When F8 Li2 Rb3 V1 (P$\bar{3}$m1) is calculated with HSE, the calculated E$_g$^dir is 3.72 eV. We ran HSE06 with spin–orbit coupling on holes in Na3RuH7 (P42/mnm) (remark: The holes are so heavy that they may hop rather than move in bands, which the calculation assumes) and found that its thermoelectric power at 900 K and a carrier density of 1e+18 cm⁻³ is 905 μV/K, its thermoelectric power at 900 K and a carrier density of 1e+19 cm⁻³ is 706 μV/K, its thermoelectric power at 900 K and a carrier density of 1e+20 cm⁻³ is 508 μV/K and its thermoelectric power at 900 K and a carrier density of 1e+21 cm⁻³ is 308 μV/K. We ran r²SCAN on Cu2 Ge1 S2 Te1 (Imm2) and found that its V$_{zz}$(Cu) is 4.14 ×10²¹ V/m², its quadrupole asymmetry parameter for copper is 0.13, its magnitude of C$_Q$(Cu) is 22.0 MHz, its Cu NQR frequency ν$_{NQR}$ (highest line) is 11.0 MHz, its V$_{zz}$(Ge) is -4.33 ×10²¹ V/m² and its quadrupole asymmetry parameter for germanium is 0.41. When Cd1 Cl6 Nb2 (C2/m) is calculated with rVV10, the formation energy from the elements is -1.26 eV per atom. When a neutral W-on-Nb antisite (site 1 of 5) in Nb14WZn (P4/mmm) (32-atom cell) is calculated with r²SCAN, the electronic density of states near the Fermi level (within about 0.4 eV) is 1.016 states/eV per atom. When tetragonal ZrOS (P4/nmm) (at T = 300 K) is calculated with r²SCAN, the κ$_L$ along a is 19 W/m-K, the b-axis lattice thermal conductivity is 19 W/m-K and the c-axis lattice thermal conductivity is 10 W/m-K. We ran r²SCAN on Cu1 Pb1 Tb1 (P6$_3$mc) and found that its Fermi-level density of states g(E$_F$) in the presence of SOC is 0.12 per eV per atom. When ThCr2Si2-type GdIr$_2$Si$_2$ is calculated with GGA-PBEsol, the atomic volume is 16.3 Å^3/atom. When Na incorporated on the Ca sublattice (Na$_{Ca}$) in C1 Ca4 N4 (Pnma) (4c site (0.38, 0.25, 0.88), most favorable growth conditions for this defect) is calculated with r2SCAN with HSE06 band edges (remark: further charges may be stable), the defect formation energy with E$_F$ halfway between the VBM and CBM is 0.87 eV. We ran r2SCAN+rVV10 on Ce4 N2 Te3 (C2/m) and found that its atomic volume is 27.1 Å^3/atom. When SrGeF (R-3m) is calculated with r²SCAN, the modulus of rigidity (G) is 38.2 GPa, the Young's modulus E is 94.6 GPa, the lateral contraction ratio ν is 0.24, the density ρ is 4.76 g cm⁻³, the bulk modulus (K) is 59.9 GPa and the universal anisotropic index is 0.24. We ran r2SCAN with HSE06 band edges on In incorporated on the Si sublattice (In$_{Si}$) in Os2 Si3 (Pbcn) (on the 8d position, fractional coordinates 0.13, 0.4, 0.4) and found that its trap level E$_t$ − E$_v$ (0/1−) is 0.00 eV and its trap depth E$_c$ − E$_t$ (0/1−) is 1.42 eV. We ran r2SCAN+rVV10 on C2/m ZnV2O6(10-1) on I41/a BaAu2O4(112) and found that its shortest distance across the interface is 1.74 Å. We ran r2SCAN+rVV10 shifted to the HSE06 gap on Ga1 K3 Sb2 (Ibam) and found that its refractive index for 589 nm light polarised parallel to the a-axis is 3.37, its refractive index along the b axis at 589 nm is 2.81 and its real part of the refractive index for E ∥ c at 589 nm is 3.51. We ran r²SCAN on Al4 Ta2 Y1 (I4/mmm) and found that its partial DOS of Y 4d states at E$_F$ per eV and Y atom is 0.47, its partial DOS of Ta 5d states at E$_F$ per eV and Ta atom is 0.75 and its partial DOS of Al 3p states at E$_F$ per eV and Al atom is 0.13. We ran r²SCAN on ThSi2-type ErSi$_2$ and found that its formation energy from the elements is -0.54 eV per atom. When La2OS2 (Cmc21) (at 300 K) is calculated with r²SCAN, the κ-weighted median phonon group velocity for transport along the most conductive direction is 2.1 km s⁻¹ and the median lifetime of heat-carrying phonons along the direction of highest thermal conductivity is 6.7 ps. When F incorporated on the Se sublattice (F$_{Se}$) in Cs1 Se3 Tm1 Zn1 (Cmcm) (8f (0, 0.38, 0.56), growth conditions giving the lowest defect formation energy) is calculated with r2SCAN+rVV10 with HSE06 band edges, the E$_f$(q = +1, E$_F$ = E$_{VBM}$) is -0.23 eV, the E$_f$(q = 0, E$_F$ = E$_{VBM}$) is 1.98 eV and the E$_f$(q = -1, E$_F$ = E$_{VBM}$) is 3.95 eV. We ran CCSD(T) embedded in RPA+ on Na diffusing interstitially in Al1 N1 (singly positive) (remark: r2SCAN's barrier changed by +0.40 eV from the smaller supercell to the larger, so it may not be converged in the cell's size; r2SCAN's value in the smaller cell, where this and the later corrections are taken, differs from the larger cell's by 0.42 eV; this method missed its lab check) and found that its migration energy within the (0 0 1) plane is 1.58 eV. When Co1 Mn1 Se2 (P$\bar{4}$m2) is calculated with r2SCAN+rVV10, the exfoliation energy is 19.2 meV Å⁻², the exfoliation energy E$_{exf}$ is 80 meV per atom, the monolayer density of states at the Fermi level is 0.25 per eV per atom and the band overlap energy of an isolated layer is 0.23 eV. We ran r²SCAN on Cu7Zn4Ge (P-1) and found that its partial DOS of Cu 3d states at E$_F$ per eV and Cu atom is 0.072, its partial DOS of Zn 3d states at E$_F$ per eV and Zn atom is 0.007, its partial DOS of Ge 4s states at E$_F$ per eV and Ge atom is 0.073 and its partial DOS of Ge 4p states at E$_F$ per eV and Ge atom is 0.35. We ran r²SCAN on Ga1 Rh4 Sc5 (P4/mmm) and found that its wavelength of the dip in R(λ) is 390 nm and its minimum reflectance of the dip is 34 %. When Ba1 Ge6 N8 (Imm2) is calculated with r²SCAN, the energy separation ΔE to the next valence band is 0.17 eV. We ran optB88-vdW on N1 Ti1 (R3m) and found that its atomic volume is 9.7 Å^3/atom. In experiments on N1 Ti1 (Fm-3m), the volume is 9.51 Å³/atom (diffraction). When Al4GaN5 (Immm) is calculated with HSE, the atomic volume is 8.4 Å^3/atom. When Sr5Bi2O2 (P4/mmm) is calculated with r²SCAN, the atomic volume is 29.0 Å^3/atom. When Cl6 Hg1 In2 Np1 (R3) is calculated with r2SCAN+rVV10, the conduction-band effective mass is 29.00 m₀. When the InSb (111)A [F$\bar{4}$3m]/Sr$_2$NI (10$\bar{1}$4) [R$\bar{3}$m] interface is calculated with r2SCAN+rVV10, the work of separation W$_{sep}$ is 0.71 J/m^2, the shortest distance across the interface is 2.27 Å and the potential step due to the interface dipole is 1.38 eV. When Fe1 Ir1 Ni1 Zn1 (I$\bar{4}$m2) is calculated with r²SCAN, the modulus of rigidity (G) is 63.9 GPa, the Young's modulus E is 174 GPa, the lateral contraction ratio ν is 0.36, the density ρ is 12.2 g cm⁻³, the bulk modulus (K) is 207 GPa and the universal anisotropic index is 6.4. We ran r2SCAN with HSE06 band edges on Mo incorporated on the Sn sublattice (Mo$_{Sn}$) in tetragonal rutile SnO$_2$ (remark: further charges may be stable) and found that its FWHM at 300 K of the luminescence from hole capture by a centre of charge +1 is 0.60 eV. When CrNi9Ga2 (P4/mmm) is calculated with r²SCAN, the total magnetic moment per atom is 0.14 μB/atom. When Al2 Ba1 Si2 (I4/mmm) is calculated with HSE, the electronic density of states near the Fermi level (within about 0.2 eV) is 0.200 states/eV per atom.